First-principles data

Crystal  Space group  Case  Functional  Remark  Result  observed
tetragonal Cd$_4$MgS$_5$  I$\bar{4}$  -  PBEsol+D3(BJ)  doubtful: it includes the strain energy of another functional's geometry  formation energy -0.81 eV/atom  -
orthorhombic AlGaNAs  Pmn2$_1$  -  DFT (r2SCAN)  -  formation energy -0.65 eV/atom  -
trigonal La$_2$CaTe$_3$  P$\bar{3}$m1  -  r²SCAN+rVV10  -  quadrupole coupling size (La) 1.50 MHz; highest NQR line (La) 0.321 MHz  -
(101) monoclinic NaFe(SO$_4$)F·2H$_2$O surface  P2$_1$/m  outermost layer 2 H, subsurface 2 H, 2 O, O and NaS, from the bulk band edges  r²SCAN+U  -  surface ionization energy 4.60 eV  -
trigonal Pt$_2$La$_2$SbP  P3m1  -  DFT (r2SCAN)  -  permittivity at 633 nm (ε1) 6.6; permittivity at 633 nm (ε2) 13  -
cubic ZrOS  -  S$_{\mathrm{O}}$, optimal growth conditions for forming the defect  r²SCAN with HSE06 band edges  further charges may be stable  formation energy with Fermi level in mid gap 1.59 eV  -
P6$_3$/mmc MoSe$_2$ (0001) on a R$\bar{3}$m RbLuO$_2$ (0001) substrate  -  -  r²SCAN+rVV10  -  work of separation 0.365 J/m²; shortest distance across 3.66 Å; interface dipole 2.86 eV  -
ScTlGeBr6  P312, trigonal  -  r²SCAN+rVV10  -  hole mass (in the ab plane) 1.9 m_e; hole mass (along c) 2.2 m_e  -
Cu3N  Pm-3m  -  DFT (r2SCAN)  -  rms displacement along one axis at 298 K (Cu) 0.106 Å; rms displacement along one axis at 298 K (N) 0.080 Å  -
monoclinic C$_3$H$_3$N$_5$O$_4$  P2$_1$/c  -  r²SCAN+rVV10  -  mean Bader charge (C) 1.06 e; mean Bader charge (H) 0.18 e; mean Bader charge (O) -0.47 e; mean Bader charge (N) -0.37 e  -
monoclinic Ca$_3$SiN$_3$F  C2/c  conduction electrons  r²SCAN+SOC  -  highest power factor over relaxation time (with a coefficient of at least 100 microvolt per K, 300 K) 2.9 ×10¹⁰ W/(m K² s); highest power factor over relaxation time (with a coefficient of at least 100 microvolt per K, 600 K) 7.7 ×10¹⁰ W/(m K² s)  -
(100) NaCl-type DySb surface  -  outermost layer DySb, subsurface DySb  r²SCAN+rVV10  -  outer atoms move out from slab middle (Dy) -0.11 Å; outer atoms move out from slab middle (Sb) 0.11 Å  -
LaCuAl3  I4mm  (101) surface, ending in Al over Cu and, on the other side, ending in La over Al and Al  DFT (r2SCAN)  -  mean surface energy 1.55 J/m²; mean tensile surface stress averaged over directions 0.5 N/m  -
NbCo2  C2/m  -  r²SCAN+rVV10  -  density 8.86 g/cm³; energy above competing phases 64 meV/atom; cohesive energy 5.60 eV/atom; states at Fermi level 0.52 per eV per atom  -
PdPtSi  F-43m  -  DFT (r2SCAN)  -  bulk modulus 203 GPa  -
trigonal TaGa$_3$Ca$_3$Si$_2$O$_{14}$  P321  -  r²SCANh  -  bulk modulus 115 GPa  -
rhombohedral NaRbB$_2$Br$_8$  R$\bar{3}$  -  r²SCAN+rVV10  -  nearest neighbours (B–Br) 2.01 Å; nearest neighbours (Na–Br) 2.98 Å; nearest neighbours (Rb–Br) 3.62 Å  -
cubic RuFeTaSc  F$\bar{4}$3m  -  DFT (r2SCAN)  -  formation energy -0.32 eV/atom  -
tetragonal Al$_3$AgAs$_2$Se$_2$  P$\bar{4}$m2  -  DFT (r2SCAN)  -  electron Frohlich coupling 0.265; electron polaron binding 10 meV; electron polaron mass 0.17 m_e; hole Frohlich coupling 0.608; hole polaron binding 23 meV; hole polaron mass 1.0 m_e  -
monoclinic C$_2$H$_7$NS  Cc  at a pressure of 4.5 GPa  HSE06+D3  -  calculated smallest direct gap 5.477 eV; hole mass (harmonic mean over directions) 1.101 m_e  -
Fm-3m MgO(100) on R-3m RbNdS2(0001)  -  -  r²SCAN+rVV10  -  work of separation 0.142 J/m²; shortest distance across 3.68 Å; interface dipole 0.124 eV  -
cubic Ga$_6$Rh$_7$Zr$_4$  Im$\bar{3}$m  -  DFT (r2SCAN)  -  mean Bader basin volume (Zr) 13.6 Å³; mean Bader basin volume (Rh) 18.6 Å³; mean Bader basin volume (Ga) 14.6 Å³  -
tetragonal RuCo$_2$Mo  P4/mmm  -  DFT (r2SCAN)  -  formation energy 0.12 eV/atom  -
rhombohedral Al$_2$Zn$_3$Te$_6$  R3  temperature: 600 K  r²SCAN+rVV10  -  lattice thermal conductivity (a) 2.2 W/(m K); lattice thermal conductivity (b) 2.2 W/(m K); lattice thermal conductivity (c) 2.3 W/(m K)  -
hexagonal MoGe$_2$  P6$_2$22  -  DFT (r2SCAN)  -  volume 15.0 Å³/atom  MoGe2 (Pnma): volume 15.65 Å³/atom (diffraction)
Mg4MnN4  P-1  -  DFT (r2SCAN)  -  energy above hull 126 meV/atom; cohesive energy 4.01 eV/atom; density 3.37 g/cm³  -
YCo2B2  I4/mmm  -  DFT (r2SCAN)  -  shear modulus 115 GPa; Young's modulus 276 GPa; Poisson ratio 0.20; density 6.45 g/cm³; hydrostatic bulk modulus 149 GPa; universal anisotropy index 0.37  -
monoclinic Cr$_2$Zn$_2$O$_7$  Cm  -  hybrid DFT (HSE06)  -  calculated band gap 2.03 eV  -
rhombohedral Ti$_2$GeN  R$\bar{3}$m  -  DFT (r2SCAN)  -  interband ε2 (0.5 eV) 79; interband ε2 (0.75 eV) 54; interband ε2 (1 eV) 32; interband ε2 (1.25 eV) 24; interband ε2 (1.5 eV) 17; interband ε2 (2 eV) 20  -
Mn5Se8  P-3m1  -  DFT (r2SCAN)  -  nearest neighbours (Mn–Se) 2.50 Å  -
ScCoIrAl  F-43m  -  DFT (r2SCAN)  -  states at Fermi level with spin-orbit coupling 0.12 per eV per atom; cohesive energy with spin-orbit coupling 5.42 eV/atom  -
NaRa2ReO6  Fm-3m  -  DFT-PBEsol  -  formation energy -2.32 eV/atom  -